Simulation summary

compound; space group; system; lab value; method; result
BaLaSn; I4/mmm; -; -; DFT-r2SCAN; E_f -0.72 eV per atom
wurtzite AlN; P63mc; O interstitial defect (O_i); -; r2SCAN with HSE06 band edges; "unpaired electron count at charge +1 1; unpaired electron count at charge 0 0.00; unpaired electron count at charge -2 0.00"
BaAl4Se7; Pc; -; volume = 25.32 Å³/atom (93 K, diffraction); rev-vdW-DF2; V/N 26.3 Å3/atom
Ti3Ir; Fm-3m; -; -; DFT-r2SCAN; "Ti-3d N(E_F) per eV per Ti atom 0.56; Ir-5d N(E_F) per eV per Ir atom 0.11"
SrPuGe; P4/nmm; -; -; DFT-r2SCAN; "lightness (L*) 70; CIELAB a* (+ red, − green) -3; b* value -4; C* value in CIELAB color space 5"
antiperovskite Mg3AsN; -; -; -; AFQMC on the volume (with the RPA's size correction); "B_0 (AFQMC) 95.1 GPa; V_0 (AFQMC) 14.94 Å3/atom; ΔV/V (AFQMC − DFT) 0.5 %"
CaLa4P5; Immm; -; -; r2SCAN+rVV10; "wavelength of the reflectance dip 440 nm; reflectance R(λ_dip) 26 %"
TiOCl; Pmmn; -; -; r2SCAN+U+rVV10; "valence-band density-of-states effective mass 7.4 m0; effective density of states in the valence band at room temperature 5e+20 per cm³; spacing between the uppermost valence band and the next one of like spin 0.00 eV"